{"compound": "tetragonal Cu2InPd", "space_group": "P4/mmm", "method": "DFT (PBEsol)", "lowest optical phonon frequency at Γ (imaginary shown as negative) [1/cm]": 116.7, "mean linear thermal expansivity at 300 K [10⁻⁶/K]": 15.20, "average Grüneisen parameter at 300 K": 2.384, "heat capacity at 300 K under constant pressure [J/(mol K)]": 100.20, "absolute entropy at 298.15 K [J/(mol K)]": 151.72}
{"compound": "orthorhombic AgAu", "space_group": "Pmmn", "method": "DFT (r2SCAN)", "lowest optical phonon frequency at Γ (imaginary shown as negative) [1/cm]": 50.16, "mean linear thermal expansivity at 300 K [10⁻⁶/K]": 18.44, "average Grüneisen parameter at 300 K": 2.989, "heat capacity at 300 K under constant pressure [J/(mol K)]": 51.78, "absolute entropy at 298.15 K [J/(mol K)]": 93.14, "lab value": "Au0.5Ag0.5 (alloy, Fm-3m): linear thermal expansion coefficient 16.4 10⁻⁶/K (273 to 373 K, weighing in water at several temperatures)"}